optB86b-vdW gives In2S3 (space group R3m) a theoretical bandgap of 1.0 eV. Measurements on In2S3 (β, I41/amd) find a band gap of 2.0 eV.
TASK predicts that SnB₂O₃F₂ (space group P31m) has a theoretical bandgap of 6.3 eV. In the lab, it shows a band gap of 5.1 eV (powder, UV-vis reflectance).
DFT (LDA) gives B1 scandium nitride a volume per atom of 11 Å3/atom. In the lab, ScN (Fm-3m) shows a volume of 10.94 Å³/atom (diffraction).
r2SCAN+rVV10 predicts that Pt₂H (space group Cm) (no spin) has a volume per atom of 12 Å3/atom.
revPBE+D3(BJ) gives beta-cristobalite silica(110) (space group I4̄2d) (8.9 Å film) a theoretical minimum vertical band gap of 3.808 eV. When bulk SiO2 (P42/mnm) is measured, the optical gap is 8.75 eV (single crystal, 290 K, optical absorption threshold).
DFT-PBE gives Os₃Eu₂B₅ (space group C2) a theoretical bandgap of 0.0 eV.
r2SCAN+U gives NaNi2O3 (space group P2/m) a formation energy per atom of -1.2 eV atom⁻¹.
r2SCAN+rVV10 predicts that chalcopyrite lithium indium telluride has a density of 4.79 g cm⁻³, a signed distance to the hull of all other phases (positive above) of -46 meV/atom and an E_coh of 3.07 eV atom⁻¹. Experimentally, it has a density of 4.87 g/cm³ (tetragonal).
r2SCAN+D4 gives C₆O₂Cl₄ (space group P2₁/c) a density of 2.04 g cm⁻³ and a signed distance to the hull of all other phases (positive above) of 222 meV/atom.
PBEsol with the coupling to phonons gives BiLa₂Te (space group R3̄m) a Sommerfeld constant γ of 5.47 mJ/(mol K²).
r2SCAN, from the Fermi surface gives Pt₂SmSi₂ (space group P4/nmm) a directionally averaged Drude plasma energy of 4.85 eV.
r2SCAN+rVV10 gives Na2BiSb (space group P4/mmm) a shear modulus of elasticity of 17 GPa and an elastic modulus (E) of 45 GPa.
HSEsol predicts that MgCa₂Se₃ (space group I4/mmm) has a theoretical minimum vertical gap between the valence and conduction bands of 3.04 eV, a density of 3.98 g cm⁻³ and a signed distance to the hull of all other phases (positive above) of 41 meV/atom.
DFT (r2SCAN) predicts that HfLiCsSe₂S (space group Cmcm) has a density of 5.37 g cm⁻³ and an E_coh of 4.40 eV atom⁻¹.
DFT (r2SCAN) predicts that MnFe2Se4 (space group I222) (remark: the magnetic order is undecided) has a largest atomic magnetic moment of 4.13 μ_B and a magnetization of 0.00 T.
DFT (r2SCAN) predicts that Cd3HgS4 (space group P3m1) (on the lattice of Cd3HgSe4) has a lowest zone-center optical phonon frequency (negative if imaginary) of 27.00 cm⁻¹.
DFT (r2SCAN) gives PbPtF6 (space group R-3m) (temperature: 600, doping: 21) a m*_cond (n-type, n = 10²¹ cm⁻³, T = 600 K) of 1.29 mₑ, a Nv*K* at 600 K for an electron density of 10²¹ cm⁻³ of 1.4, a best-axis power factor S²σ at optimal electron doping at 600 K for a relaxation time of 10 fs of 18.4 μW/(cm K²), a conductivity effective mass m*c at 600 K for a hole concentration of 10²¹ cm⁻³ of 5.34 mₑ, a complexity factor Nv*K* for p-type doping of 10²¹ carriers/cm³ at 600 K of 0.8 and a maximum p-type power factor along the best axis at 600 K (τ = 10 fs) of 41.9 μW/(cm K²).
hybrid DFT (HSE06) gives dolomite-type MgCd(CO3)2 (space group R-3) a net magnetization of 0.0 Bohr magnetons per atom.
r2SCAN+U predicts that RbLiMnO3 (space group Cmcm) has a theoretical minimum vertical gap between the valence and conduction bands of 1.57 eV.
DFT-PBEsol predicts that TiNb2N3 (space group P-6m2) has a ρ(300 K) of 34 μΩ-cm.
hybrid DFT (HSE06) gives CaAlCH (space group P3m1) a net magnetization of 0.0 Bohr magnetons per atom.
at 0 K, r2SCAN gives K₂NbO₄H (space group Pm) a largest component of the clamped Pockels tensor of 78.55 pm/V, a maximum clamped electro-optic figure of merit n³r of 611.1 pm/V and a largest clamped electro-optic figure of merit n³r/ε with ε along the field of 14.02 pm/V.
hybrid DFT (HSE06) gives Cd₃CaO₄ (space group Cmmm) a theoretical bandgap of 1.6 eV.
PBEsol+DMFT at 600 K, paramagnetic predicts that Sr3Rh2O7 (space group I4/mmm) (double counting: following, kelvin: 600) has a DMFT-calculated electronic gap of the paramagnet of 0.0 eV, a m*/m_band (DMFT) of 1.6, a Sommerfeld coefficient γ per formula unit from DMFT of 40.9 mJ/(mol K²), a largest dynamically screened local magnetic moment along a single axis in the paramagnetic phase (DMFT) of 0.5 μ_B and a maximum instantaneous local moment along a single axis (DMFT) of 1.38 μ_B.